DFT results

Compound; Symmetry; Functional; Result; measured
C7H6N4S; P-1; r2SCAN+rVV10 shifted to the HSE06 gap; "principal refractive index at 589 nm (31° from a) 1.56; 589 nm refractive index along an indicatrix axis inclined at 13° to b 2.07; principal index of refraction at λ = 589 nm with vibration direction 24° from c 2.39"; -
MgGaAs; C2; r2SCAN shifted to the HSE06 gap; "refractive index n along [010] at λ = 589 nm 2.68; principal refractive index at 589 nm (7° from a) 3.94; index of refraction at 589 nm almost perpendicular to the ab-plane 5.18"; -
orthorhombic USI₃; Imma; r2SCAN+rVV10 shifted to the HSE06 gap; "na(589 nm) 3.19; refractive index n along [010] at λ = 589 nm 3.00; refractive index at 589 nm for light polarized along c 2.32"; -
monoclinic KHCO₃; P2₁/c; r2SCAN+rVV10 shifted to the HSE06 gap; "principal refractive index at 589 nm (32° from a) 1.41; refractive index n along [010] at λ = 589 nm 1.55; principal index of refraction at λ = 589 nm with vibration direction 17° from c 1.63"; refractive index = 1.482 (monoclinic, at 589 nm)
orthorhombic TcOF₃; P2₁2₁2₁; r2SCAN shifted to the HSE06 gap; "na(589 nm) 2.40; refractive index n along [010] at λ = 589 nm 2.12; refractive index at 589 nm for light polarized along c 2.44"; -
CsLiReBr6; P-31c; r2SCAN+rVV10 shifted to the HSE06 gap; "refractive index for 589 nm light polarised normal to the c axis 1.96; refractive index at 589 nm for light polarized along c 1.93"; -
3R-MoS2; R3m; r2SCAN+rVV10 shifted to the HSE06 gap; "refractive index for 589 nm light polarised normal to the c axis 5.09; refractive index at 589 nm for light polarized along c 3.15"; refractive index = 4.6 (3-layer polytype, at 760 nm, in the basal plane, s-SNOM imaging of waveguide modes), refractive index = 4.12 (3-layer polytype, at 1520 nm, in the basal plane, s-SNOM imaging of waveguide modes)
monoclinic MnV₂O₆ (manganese vanadium oxide); C2/m; r2SCAN+U shifted to the HSE06 gap; "refractive index n along [010] at λ = 589 nm 2.28; principal index of refraction at λ = 589 nm with vibration direction 26° from c 2.31; principal refractive index at 589 nm (37° from a) 2.60"; -
trigonal CaZrTeO₆; P312; r2SCAN shifted to the HSE06 gap; "refractive index for 589 nm light polarised normal to the c axis 1.93; refractive index at 589 nm for light polarized along c 1.81"; -
triclinic C₁₃H₁₃CuKN₂O₃S; P1̄; r2SCAN+rVV10 shifted to the HSE06 gap; "principal index of refraction at λ = 589 nm with vibration direction 26° from c 1.57; 589 nm refractive index along an indicatrix axis inclined at 36° to b 1.85; 589 nm refractive index along an indicatrix axis inclined at 57° to b 2.05"; -
C14H13PS; P21; r2SCAN+rVV10 shifted to the HSE06 gap; "principal refractive index at 589 nm (39° from a) 1.79; refractive index n along [010] at λ = 589 nm 1.93; principal index of refraction at λ = 589 nm with vibration direction 14° from c 1.94"; -
orthorhombic CuTa₂O₆ (copper tantalum oxide); Imm2; r2SCAN shifted to the HSE06 gap; "na(589 nm) 2.23; refractive index n along [010] at λ = 589 nm 2.32; refractive index at 589 nm for light polarized along c 2.07"; -
Ba3In2As4; C2/c; r2SCAN+rVV10 shifted to the HSE06 gap; "principal index of refraction at λ = 589 nm with vibration direction 24° from c 3.79; refractive index n along [010] at λ = 589 nm 4.28; principal refractive index at 589 nm (24° from a) 4.26"; -
Ba3Fe2Ge4O14; C2; r2SCAN+U shifted to the HSE06 gap; "index of refraction at 589 nm approximately perpendicular to the bc-plane 1.85; refractive index n along [010] at λ = 589 nm 1.86; principal index of refraction at λ = 589 nm with vibration direction 7° from c 1.94"; -
orthorhombic NbVO₄ (niobium vanadium oxide); Cmm2; r2SCAN+U shifted to the HSE06 gap; "na(589 nm) 2.73; refractive index n along [010] at λ = 589 nm 2.32; refractive index at 589 nm for light polarized along c 2.58"; -
fergusonite HoNbO₄; -; r2SCAN shifted to the HSE06 gap; "refractive index n along [010] at λ = 589 nm 2.09; index of refraction at 589 nm approximately perpendicular to the bc-plane 2.13; principal index of refraction at λ = 589 nm with vibration direction 8° from c 2.21"; -
triclinic V₅Sb(PO₄)₆; P1; r2SCAN+U shifted to the HSE06 gap; "589 nm refractive index along an indicatrix axis inclined at 34° to b 1.61; principal refractive index at 589 nm (47° from a) 1.90; principal index of refraction at λ = 589 nm with vibration direction 57° from c 1.93"; -
triclinic C₇H₁₂NO₅P; P1̄; r2SCAN+rVV10 shifted to the HSE06 gap; "589 nm refractive index along an indicatrix axis inclined at 47° to b 1.54; principal index of refraction at λ = 589 nm with vibration direction 58° from c 1.76; principal index of refraction at λ = 589 nm with vibration direction 40° from c 1.81"; -
rhombohedral TlIn₄I₅ (thallium indium iodide); R3̄m; r2SCAN+rVV10 shifted to the HSE06 gap; "refractive index for 589 nm light polarised normal to the c axis 3.08; refractive index at 589 nm for light polarized along c 3.07"; -
monoclinic C₇H₆ClN₅Zn; P2₁/c; r2SCAN+rVV10 shifted to the HSE06 gap; "index of refraction at 589 nm almost perpendicular to the ab-plane 1.67; refractive index n along [010] at λ = 589 nm 1.71; principal refractive index at 589 nm (7° from a) 1.84"; -
rhombohedral Tb₇RhI₁₂ (terbium rhodium iodide); R3̄; r2SCAN+rVV10 shifted to the HSE06 gap; "refractive index for 589 nm light polarised normal to the c axis 2.27; refractive index at 589 nm for light polarized along c 2.58"; -
monoclinic Li₂Sn₂S₃ (lithium tin sulfide); C2/m; r2SCAN shifted to the HSE06 gap; "principal refractive index at 589 nm (5° from a) 3.02; refractive index n along [010] at λ = 589 nm 3.78; index of refraction at 589 nm almost perpendicular to the ab-plane 3.89"; -
orthorhombic MgZrN₂ (magnesium zirconium nitride); Pnma; r2SCAN shifted to the HSE06 gap; "na(589 nm) 2.53; refractive index n along [010] at λ = 589 nm 2.65; refractive index at 589 nm for light polarized along c 2.50"; -
monoclinic Cs₃Ca₂PaSe₆ (cesium calcium protactinium selenide); C2/m; r2SCAN+rVV10 shifted to the HSE06 gap; "refractive index n for 589 nm light polarised normal to (001) 2.27; na(589 nm) 2.32; refractive index n along [010] at λ = 589 nm 2.32"; -